{"formula": "AlMn₃Nb₂", "sg": "P6₃/mmc, no. 194", "xc": "r²SCAN", "net spin moment [Bohr magnetons per atom]": 0.00}
{"formula": "CuI₂O₆", "sg": "P2₁, no. 4", "xc": "r2SCAN+U+rVV10", "maximum on-site magnetic moment [μB]": 0.74, "magnetization [T]": 0.00, "lowest energy among non-FM spin configurations, referenced to FM [meV per magnetic atom]": -1}
{"formula": "Al₃Fe₄", "sg": "I4/mmm, no. 139", "xc": "r²SCAN", "net spin moment [Bohr magnetons per atom]": 0.00}
{"formula": "TlScSe2", "sg": "P63/mmc", "xc": "r2SCAN+rVV10", "ΔE_hull [meV/atom]": 0.0, "cohesive energy [eV/atom]": 4.45, "calculated density [g/cm3]": 6.61, "ΔE_f with SOC [eV/atom]": -1.421}
{"formula": "Cl₆RbTcTl", "sg": "P-31c, no. 163", "xc": "r2SCAN+rVV10", "electron occupation of the 4p subshell per rubidium atom": 6.0, "normalized first moment of the occupied Rb 4p projected density of states about the VBM [eV]": -9.18, "electron occupation of the 6s subshell per thallium atom": 2.0, "normalized first moment of the occupied Tl 6s projected density of states about the VBM [eV]": -3.32, "electron occupation of the 6p subshell per thallium atom": 0.7, "electron occupation of the 4d subshell per technetium atom": 5.1}
{"formula": "Hf2Zr13", "sg": "P-1", "xc": "r²SCAN", "plasma frequency ω_p [eV]": 2.87, "rms band velocity at the Fermi level [×10⁵ m/s]": 2.97, "product of electrical resistivity ρ and carrier mean free path λ [×10⁻¹⁶ Ω m²]": 19.6, "minimum plasma energy ħω_p [eV]": 2.65, "plasma frequency along the direction where it is highest [eV]": 3.03, "resistivity scaling figure of merit ρλ for the best axis [×10⁻¹⁶ Ω m²]": 17.1}
{"formula": "C38H30S2", "sg": "P-1", "xc": "r2SCAN+rVV10 shifted to the HSE06 gap", "refractive index in the long-wavelength limit": 2.21, "electronic dielectric constant": 4.86, "refractive index at 589 nm": 1.27, "long-wavelength birefringence": 1.055, "birefringence Δn at 589 nm": 2.094, "direct absorption edge (α = 1 μm⁻¹) [eV]": 1.56}
{"formula": "Al₄N₄OZn", "sg": "R3m, no. 160", "case": "temperature: 300, grain: 20", "xc": "Boltzmann equation in r2SCAN", "mean κ_lat at T = 300 K obtained by solving the phonon Boltzmann equation with r2SCAN force constants [W/(m·K)]": 56.68, "κ_lat along the lowest-conductivity axis (T = 300 K, BTE, r²SCAN) [W/(m·K)]": 19.45, "anisotropy factor κ_lat(max)/κ_lat(min) at T = 300 K from the BTE with the r2SCAN meta-GGA": 3.87, "mean ratio of phonon line width to phonon frequency at 300 K (DFT-BTE, r2SCAN) [%]": 0.50, "relative coherence contribution to the lattice thermal conductivity at 300 K (BTE, r2SCAN) [%]": 1.00, "lattice thermal conductivity κ_L at 300 K with 20 nm grains (r2SCAN) [W/(m·K)]": 16.1}
{"formula": "As₂DyK₃S₈ (1 1 -1) surface", "sg": "C2/c, no. 15", "case": "terminated by a half-occupied layer of K over K and S", "xc": "r2SCAN+rVV10", "perpendicular relaxation of the outermost potassium atoms away from the slab's central plane [angstrom]": -0.21}
{"formula": "Nb", "sg": "Fd-3m, no. 227", "xc": "HISS", "mean atomic volume [A^3/atom]": 18.5, "experiment": "Nb (Im-3m): volume 18.07 Å³/atom (diffraction)"}
{"formula": "GeO₄V", "sg": "I4₁md, no. 109", "xc": "r²SCAN", "incompressibility [GPa]": 259}
{"formula": "INa", "sg": "Fm-3m, no. 225", "xc": "MS2", "mean atomic volume [A^3/atom]": 33.4, "experiment": "volume 33.90 Å³/atom (diffraction)"}
{"formula": "CrMn₄O₈", "sg": "C2/m, no. 12", "xc": "r2SCAN+U", "B/G": 1.73, "longitudinal sound velocity [km s⁻¹]": 6.37, "transverse sound velocity [km s⁻¹]": 3.64, "average acoustic velocity [km s⁻¹]": 4.04, "T_Debye [K]": 534, "minimum lattice thermal conductivity [W/(m·K)]": 1.5}
{"formula": "Mo2Zn9Ga3", "sg": "P-3m1", "xc": "r²SCAN", "electron occupation of the 4d subshell per molybdenum atom": 6.2, "E_F-referenced center of mass of the occupied Mo 4d partial DOS [eV]": -2.38, "electron occupation of the 3d subshell per zinc atom": 10, "E_F-referenced center of mass of the occupied Zn 3d partial DOS [eV]": -7.76, "electron occupation of the 4s subshell per gallium atom": 1.2, "E_F-referenced center of mass of the occupied Ga 4s partial DOS [eV]": -7.01}
{"formula": "CaMg₂MnSe₄", "sg": "Fmmm, no. 69", "xc": "DFT-LDA", "largest on-site spin moment [μB]": 4.416}
{"formula": "ZrNbCB", "sg": "P4/mmm", "xc": "HSE", "remark": "doubtful: it includes the strain energy of another functional's geometry", "ΔH_f [eV/atom]": -0.68}